DFT (r2SCAN) predicts that calcium ruthenium oxide (Ca2RuO4) (space group Pbca) (temperature: 600 K) has a cubic anharmonicity of the forces at classical thermal amplitudes as a percentage of the harmonic term of 24, a four-phonon scattering as a percentage of all scattering of heat-carrying phonons of 9 and a percent of lattice heat conduction due to interband phonon tunneling of 20. PET-OMAD-S (machine-learned potential) gives HfSiO4 (space group I41/amd) a Tr(κL)/3 at room temperature of 19.59 W/mK, a phonon thermal conductivity perpendicular to the c-axis at room temperature of 18.14 W/mK, a c-axis lattice thermal conductivity at room temperature of 22.51 W/mK and an average lattice thermal conductivity of the isotopically pure crystal at room temperature of 19.73 W/mK. Measurements on HfSiO4 (I41/amd) find a thermal conductivity of 11 W/(m K) (polycrystal, 295 K) and a thermal conductivity of 13.3 W/(m K) (polycrystal, 97.6% dense, 303 K, laser flash and hot disk).